First-principles data

r²SCAN predicts that Sc6NiTe2 (P-62m, hexagonal) has an electrons per atom (filled shells, Te 5p) of 4.6 and a band centre from the Fermi level (filled shells, Te 5p) of -4.61 eV.
r²SCAN gives Cu2ZnSnS4 (P-42m) a formation energy of -0.59 eV/atom. In experiments on Cu2ZnSnS4 (I-4), the formation enthalpy is -468 kJ/mol (at 298 K, by reaction calorimetry from simple sulphides).
HSE predicts that CuBS2 (I-42d, tetragonal) (+4.5% uniaxial strain along [001]) has a calculated band gap of 3.05 eV. As measured, unstrained CuBS2 (I-42d) has a band gap of 3.61 eV (powder, UV-Vis diffuse reflectance).
G0W0+BSE predicts that MgCO3 (P321, trigonal) has a binding energy of the lowest direct exciton of 3.039 eV, an energy of the lowest bright exciton of 7.199 eV and a refractive index at 589 nm with excitons of 1.648. As measured, MgCO3 (trigonal) has a refractive index of 1.7 (at 589 nm, higher of two listed values).
r²SCAN gives Mg2Ni2In (C2/c) a width of hyperbolic range of 0.00 eV and a mean interband ε2 from 800 to 2500 nm of 46.
PBEsol+SOC gives the (10-10) surface of GdPdAl (P-62m, hexagonal) (6.2 Å film) a largest spin moment on one atom of 6.756 μB and a largest orbital moment on one atom, in size of 0.203 μB.
r²SCAN gives Hf2CuSi2 (C2/m, monoclinic) a formation energy of -0.72 eV/atom.
r²SCAN predicts that Ta5VRh2 (P-4m2, tetragonal) has a colour CIELAB (L*) of 85, a colour CIELAB (a*) of -3, a colour CIELAB (b*) of 1 and a colour CIELAB (C*) of 3.
r²SCAN predicts that ordered Rb0.5K0.5GaF4 (I-4, tetragonal) has an energy above hull of 64 meV/atom, a cohesive energy of 4.15 eV/atom and a density of 3.48 g/cm³.
HSE gives InSbI4 (C2/m, monoclinic) a calculated band gap of 1.25 eV.
r²SCAN predicts that NbMnCo4 (F-43m, cubic) has a density of 8.56 g/cm³, an energy above competing phases of 22 meV/atom, a cohesive energy of 4.87 eV/atom and a states at Fermi level of 0.86 per eV per atom.
r2SCAN+rVV10 gives ordered GeSe1.5S0.5 (I4_1/acd, tetragonal) a density of 4.27 g/cm³, an energy above competing phases of 7 meV/atom and a cohesive energy of 3.52 eV/atom.
r²SCAN predicts that K4NaMg3F12 (Im-3m) has a states at the Fermi level of 0.54 per eV per atom.
PET-MAD-S 1.6 (machine-learned potential) gives the neutral point defect Y_i in Y3PtAl3Si2 (P-62m, hexagonal) (27-atom cell, from the pure elements) a formation energy of 5.87 eV.
r²SCAN gives the neutral point defect V_Ba in BaPt2Zn2 (I4/mmm, tetragonal) (25-atom cell, from the pure elements) a formation energy of 3.90 eV.
r²SCAN predicts that NaPrP2S6 (P2_1/c, monoclinic) has a field gradient Vzz (Na) of 0.38 ×10²¹ V/m², a field gradient's asymmetry (Na) of 0.74, a quadrupole coupling size (Na) of 0.967 MHz and a highest NQR line (Na) of 0.525 MHz.
r²SCAN gives ScZrIr2 (P4/mmm, tetragonal) a states at Fermi level with spin-orbit coupling of 0.52 per eV per atom and a cohesive energy with spin-orbit coupling of 6.58 eV/atom.
LAK predicts that Ca5(BO3)3F (Cm) has a formation energy of -3.24 eV/atom.
r²SCAN gives MgRhIn (P4_2/mmc, tetragonal) a field gradient Vzz (In) of 28.3 ×10²¹ V/m², a field gradient's asymmetry (In) of 0.54, a quadrupole coupling size (In) of 528 MHz and a highest NQR line (In) of 85.9 MHz.
AM05 gives LaYV2O8 (I-4m2) a volume of 14.2 Å³/atom.
EAM (force field) gives PtCu2 (Cmcm, orthorhombic) (remark: without LO-TO splitting) a highest zone-center phonon frequency of 257 cm-1.
SevenNet-l3i5 (machine-learned potential) predicts that CdBi2PbO6 (R3, rhombohedral) has a formation energy of -1.07 eV/atom.
r²SCAN predicts that Hf2Zn (I4/mcm, tetragonal) has a width of hyperbolic range of 0.00 eV and a mean interband ε2 from 800 to 2500 nm of 46.
r²SCAN predicts that DyAgZrS4 (Imma, orthorhombic) has an electron mass (along b) of 0.35 m_e, an electron mass (along a) of 0.37 m_e and an electron mass (along c) of 0.77 m_e.
r2SCAN + SOC gives LaBi3S6 (P21/m) (remark: The undoped crystal's own electrons and holes change the coefficient by 10 μV/K or more up to 10¹⁸ per cm³ at 900 K, and the second set's often at heavier doping and lower temperature too. Those values hang on the gap, and on giving electrons and holes the same relaxation time. r2SCAN usually makes a gap too narrow. HSE06 gives these bands a gap of 1.32 eV) a undoped conductivity over relaxation time (600 K) of 0.00037 ×10¹⁸ per Ω m s and a undoped conductivity over relaxation time (900 K) of 0.016 ×10¹⁸ per Ω m s.
r²SCAN predicts that La2Fe3Ga14 (I4mm, tetragonal) has a bulk modulus of 83 GPa.
r2SCAN+rVV10 gives ordered Cs0.5Na0.5AlCl4 (R-3, rhombohedral) a hole mass (in the ab plane) of 10 m_e and a hole mass (along c) of 9.3 m_e.
r2SCAN + SOC predicts that electrons in Bi4Si3O12 (I-43d) has a highest power factor over relaxation time (300 K) of 8.2 ×10¹⁰ W/(m K² s), a highest power factor over relaxation time (600 K) of 8.8 ×10¹⁰ W/(m K² s) and a highest power factor over relaxation time (900 K) of 9.0 ×10¹⁰ W/(m K² s).
HSE06 + SOC gives negative charge carriers (e⁻) in BiMgTeO6 (P-31c, trigonal) a highest power factor over relaxation time (300 K) of 8.4 ×10¹⁰ W/(m K² s) and a highest power factor over relaxation time (600 K) of 1.4 ×10¹⁰ W/(m K² s).
r²SCAN predicts that Hf2Cr3Si (R-3m, rhombohedral) has a largest spin moment within a sphere of 1.57 μB.
r2SCAN + SOC gives VSiTe (P4/nmm, tetragonal) an orbital moments (spins along [1 −1 0], V) of -0.008 μB.
r2SCAN+rVV10 gives MnS2 (P2_1/m, monoclinic) a volume of 18.5 Å³/atom. As measured, MnS2 (Pa-3) has a volume of 18.76 Å³/atom (diffraction).